- body-centered tetragonal NbO₂ (space group I4₁/a, No. 88), biaxially strained by -0.5% in the (001) plane: rev-vdW-DF2 mean atomic volume 12 Å³/atom [experiment: unstrained NbO2 (I41/a): volume 11.59 Å³/atom (diffraction)]
- C20H12AgN3O3 (space group P-1): r2SCAN+rVV10 mean atomic volume 11 Å³/atom
- AgF₂ (space group Immm, No. 71), biaxially strained by +1.5% in the (010) plane: rev-vdW-DF2 mean atomic volume 14 Å³/atom [experiment: unstrained AgF2 (Pbca): volume 13.59 Å³/atom (diffraction)]
- Ho4MgS7 (space group C2/m): r2SCAN+rVV10 mean atomic volume 22 Å³/atom
- Al₃La₂O₆N (space group P-42₁m, No. 113): DFT (r2SCAN) mean atomic volume 14 Å³/atom
- La₄Se₃ (space group R-3m, No. 166): r2SCAN+rVV10 mean atomic volume 31 Å³/atom
- RuNbLiSi (space group F-43m, No. 216): r2SCANh mean atomic volume 13 Å³/atom
- Ti₃Zr₃Te₄ (space group Amm2, No. 38), +1% [100] uniaxial strain: r2SCAN+D3(BJ) mean atomic volume 24 Å³/atom
- Tl₃CO₃F (space group P6₃/m, No. 176): hybrid DFT (HSE06) mean atomic volume 20 Å³/atom [experiment: Tl3CO3F (P21/m): volume 18.27 Å³/atom (diffraction)]
- BaSr₃Cu₈B₈O₂₄ (space group P222, No. 16): DFT (r2SCAN) mean atomic volume 13 Å³/atom
- Ir₄Hf₃Sc (space group Pmmm, No. 47): DFT (r2SCAN) mean atomic volume 17 Å³/atom
- Sr3MgO (space group Pm-3m): r2SCAN+rVV10 mean atomic volume 29 Å³/atom
- Zn3Cd3Se2Te4 (space group P3m1): DFT (r2SCAN) mean atomic volume 30 Å³/atom
- Ag₅Co (space group P4/mmm, No. 123): EAM (force field) mean atomic volume 16 Å³/atom
- Al₅AgTe₈ (space group C2, No. 5): r2SCAN+rVV10 mean atomic volume 31 Å³/atom
- CdO (space group P6₃/mmc, No. 194): PET-MAD-S 1.6 (machine-learned potential) mean atomic volume 13 Å³/atom [experiment: CdO (Fm-3m): volume 12.94 Å³/atom (diffraction)]
- AgBr2Cl5 (space group P1): r2SCAN+rVV10 mean atomic volume 26 Å³/atom
- Al₂Ga₂BAs₅ (space group R3m, No. 160): PET-OMAD-S (machine-learned potential) mean atomic volume 21 Å³/atom
- TiFeO3 (space group R3c): DFT (r2SCAN) mean atomic volume 10 Å³/atom [experiment: TiFeO3 (R-3): volume 10.53 Å³/atom (diffraction)]
- InScN₂ (space group P3m1, No. 156), -3% [1-100] uniaxial strain: DFT (r2SCAN) mean atomic volume 15 Å³/atom
- HgMoO4 (space group C2/c), +0.8% uniaxial strain along [100]: DFT (r2SCAN) mean atomic volume 14 Å³/atom [experiment: unstrained HgMoO4 (C2/c): volume 13.58 Å³/atom (diffraction)]
- Sb6S3Se2Te4 (space group Cm), at 1.5 GPa: optB88-vdW mean atomic volume 29 Å³/atom
- V₁₂Sr₁₆O₃₉ (space group P1, No. 1): r2SCAN+U mean atomic volume 12 Å³/atom
- TaCs₃Se₄ (space group I-42m, No. 121): MS-PBEl mean atomic volume 54 Å³/atom
- RhZr₂P (space group Amm2, No. 38): DFT-PBEsol mean atomic volume 17 Å³/atom
- AlNiPdTi (space group F-43m, No. 216): DFT (r2SCAN) mean atomic volume 14 Å³/atom
- NiNb₂Si₂ (space group Immm, No. 71): MS-PBEl mean atomic volume 14 Å³/atom
- Al₃Rh₅ (space group Cmmm, No. 65), biaxially strained by +1% in the (010) plane: hybrid DFT (HSE06) mean atomic volume 14 Å³/atom
- Ti₂CaN₃ (space group P-3m1, No. 164): r2SCAN+rVV10 mean atomic volume 11 Å³/atom
- FeTc₃Th₂ (space group C2/m, No. 12): DFT (r2SCAN) mean atomic volume 19 Å³/atom
- Pd₅VTe (space group P4/mmm, No. 123): DFT-PBEsol mean atomic volume 16 Å³/atom
- Fe₂YGe₂ (space group I4/mmm, No. 139): DFT (r2SCAN) mean atomic volume 17 Å³/atom